crystal & space group & experiment & functional & result \\
\hline
Pt3LaP & P4mm, #99 & - & r2SCAN meta-GGA & bulk modulus K 167 GPa \\
PuK2Cs3F9 & P-3m1, #164 & - & r2SCAN+U & atomic volume 23.0 Å³/atom \\
SnNaP & P6_3mc, #186 & band gap = 0.95 eV (powder, diffuse reflectance) & mTASK & calculated band gap 1.75 eV \\
Sr2C3 & Fdd2, #43 & - & HSE06+SOC & thermoelectric power of the undoped crystal parallel to the a axis at 900 K -278 uV/K; intrinsic Seebeck coefficient along the b axis at 900 K -576 uV/K; Seebeck coefficient along c at zero doping and T = 900 K 212 uV/K \\